Ionization energy
- aluminum: 5.99 eV
- silicon: 8.15 eV
- phosphorus: 10.49 eV
- sulfur: 10.36 eV
- chlorine: 12.97 eV
- argon: 15.76 eV
- potassium: 4.34 eV
- calcium: 6.11 eV
- scandium: 6.56 eV
- titanium: 6.83 eV